Simulation summary

crystal; space group; system; theory; remark; result; lab value
RuCo5La12; #12; -; r2SCAN+rVV10; -; cell volume per atom 29.9 A^3/atom; -
InP(110) (F-43m)/AlGaAs2(100) (P-4m2) [zincblende (110)] heterostructure; -; -; HSE06 hybrid DFT; not checked against measurements; "valence band offset ΔE_v (positive if lower in AlGaAs2) -0.14 eV; conduction band offset ΔE_c (positive if lower in AlGaAs2) -0.51 eV"; -
Be4OsHf; #216; -; r2SCAN meta-GGA; -; "electron effective mass for density of states calculations 0.86 m_0; effective density of states at the conduction band edge at room temperature 2e+19 cm^-3; energy difference between the first and second conduction bands 1.01 eV; effective mass of a hole (m*_h) 0.35 m_0; m_dh* 2.6 m_0; VB effective density of states at room temperature 1e+20 cm^-3"; -
In8ZnCa2; #123; -; r2SCAN meta-GGA; -; "σ_abs/V for a small spherical nanoparticle in water at λ = 400–700 nm 11 μm²/μm³; σ_abs/V for a small spherical nanoparticle in water at λ = 700–1350 nm 2.0 μm²/μm³"; -
α-Na2S2; P-62m; -; HSE06 hybrid DFT; -; "ε_inf 3.41; refr. index 1.85; refractive index anisotropy (Δn) 0.404; normal-incidence reflectivity from ε_∞ 0.089; electronic part of the polarisability (α_el) 9.49 Å³ per formula unit"; -
NiPd2Ta; #123; -3.6% (001) biaxial strain, out-of-plane dimension fixed; PET-OMat-S (machine-learned potential); without LO-TO splitting; highest Γ-point phonon frequency 257 1/cm; -
BaCaGeS4; P21/m; -; r2SCAN+rVV10 shifted to the HSE06 gap; -; "n(0) 2.22; ε_inf 4.92; 589 nm refractive index 2.31; long-wavelength refractive-index anisotropy 0.046; refractive-index anisotropy at 589 nm 0.045; Abbe's number 20"; -
Na2Si3O7 (sodium trisilicate); #15; -; r2SCAN meta-GGA; -; "per-atom electron population of the occupied Si(3p) states 0.9; normalized first moment of the occupied Si 3p projected density of states about the VBM -5.04 eV; per-atom electron population of the occupied O(2p) states 5.2; normalized first moment of the occupied O 2p projected density of states about the VBM -2.83 eV"; -
Cu(BF4)2; C2/m; -; r2SCAN+U+rVV10; -; heat of formation -2.67 eV atom⁻¹; -
GaSe (gallium selenide); #194; initially NiAs-type; PBEsol+D3(BJ); -; "electronic density of states near the Fermi level (within about 0.2 eV) 0.292 states/eV per atom; mean Fermi velocity ⟨v_F⟩ 8.019 10⁵ m/s"; -
Ir3Si2Al; P4/mmm; -; PET-OMAD-S (machine-learned potential); -; lowest zone-center optical phonon frequency (negative if imaginary) 39.11 1/cm; -
Ca2HgO3; R-3m; -; DFT (PBEsol); -; "elastic stiffness coefficient c13 60.33 GPa; elastic stiffness coefficient c33 245.0 GPa; elastic stiffness coefficient c44 3.86 GPa; ν_H 0.396"; -
Zr3HfCN3; Amm2; -; DFT (PBEsol); -; Debye temperature from elastic constants 638.6 K; -
ZnSr2P2; #36; -; r2SCAN+rVV10; -; "modulus of elasticity in shear 29 GPa; Young's modulus E 74 GPa"; -
Dy2VO5; P21/c; -; r2SCAN+U and HSE06; -; "ε_inf 3.97; ionic dielectric constant ε_ion 12.0; refr. index 1.99; refractive index anisotropy (Δn) 0.134; normal-incidence reflectivity from ε_∞ 0.110; electronic part of the polarisability (α_el) 12.8 Å³ per formula unit"; -
VWPt2; Cmmm; -; DFT (PBEsol); -; bulk modulus K 298 GPa; -
ThN(100) (Fm-3m) contact on SnO(001) (P4/nmm); -; -; r2SCAN+rVV10 with HSE06 band edges; this method failed a lab check: a barrier's change between two metals on one substrate; "n-type barrier height -0.34 eV; p-type barrier height 0.58 eV"; -
Pd2GdNaF8; #97; -; r2SCAN meta-GGA; -; effective mass of electrons 1.90 m_0; -
chalcopyrite copper gallium sulfide; -; biaxial ε_∥ = -1.5%, (001) plane; DFT (PBEsol); -; lowest zone-center optical phonon frequency (negative if imaginary) 84.36 1/cm; -
tetragonal β-bismuth oxide; -; +1% strain applied along the [110] axis; r2SCAN meta-GGA; -; cell volume per atom 17.5 A^3/atom; unstrained Bi2O3 (P-421c): volume 16.91 Å³/atom (diffraction)
CeBaS3; #62; -; HSE06 hybrid DFT; -; "theoretical smallest direct band-gap energy E_g,dir 2.21 eV; theoretical band gap with SOC 2.04 eV; theoretical SOC-corrected minimum direct gap 2.08 eV"; -
amorphous HfO2-doped In2O3 (14.8 mol% HfO2); -; -; r2SCAN+rVV10; a learned potential made the glass; "density 7.158 g/cm^3; elastic modulus 114.440 GPa; avg. CN of cations 5.638; average bond distance 2.155 Å; formation energy E_f -1.974 eV atom⁻¹"; -
Ta2C(01-11) (P-3m1) deposited on GeO2(100) (P42/mnm); -; -; r2SCAN+rVV10; -; "shortest nearest-neighbour distance across the interface 2.00 Å; potential step due to the interface dipole -1.49 eV"; -
TaSbO4; #9; -; G0W0 from r2SCAN (with r2SCAN's spin-orbit coupling added); -; "theoretical spin-orbit-corrected G0W0 minimum direct gap 4.32 eV; theoretical energy difference between the lowest direct and fundamental quasiparticle gaps (G₀W₀ including spin–orbit coupling) 0.13 eV"; -
β-vanadium pentoxide; -; biaxial ε_∥ = +1%, (001) plane; r2SCAN+D3(BJ); doubtful; effective mass of electrons 1.14 m_0; -
RhMnCaP2; #119; -; r2SCAN meta-GGA; -; cell volume per atom 15.9 A^3/atom; -
WVMg2O6; #14; -; r2SCAN+U; -; "energy above the convex hull 94 meV atom⁻¹; density 6.15 g/cm^3"; -
HfZr6Rh2; C2/m; -; r2SCAN meta-GGA; -; heat of formation -0.37 eV atom⁻¹; -
Pt2BaGe2; #63; -; r2SCAN meta-GGA; -; "nearest-neighbour Pt–Ge distance 2.48 Å; nearest-neighbour Ba–Ge distance 3.32 Å"; -
arsenopyrite-type FeAsTe; -; -; r2SCAN meta-GGA; -; theoretical band gap 0.93 eV; -
PdNi4Sc5; #123; -; r2SCAN meta-GGA; -; "modulus of elasticity in shear 47.8 GPa; Young's modulus E 126 GPa; Poisson coefficient 0.32; density 5.86 g/cm^3; bulk modulus of elasticity 118 GPa; universal anisotropy index (5G_V/G_R + K_V/K_R − 6) 0.00"; -
K3Y2NpTe6; C2/m; -; r2SCAN+rVV10; -; "per-atom electron population of the occupied K(3p) states 6.0; normalized first moment of the occupied K 3p projected density of states about the VBM -14.27 eV; per-atom electron population of the occupied Y(4d) states 1.8; per-atom electron population of the occupied Np(6d) states 1.9; per-atom electron population of the occupied Np(5f) states 4.2; normalized first moment of the occupied Np 5f projected density of states about the VBM -0.56 eV"; -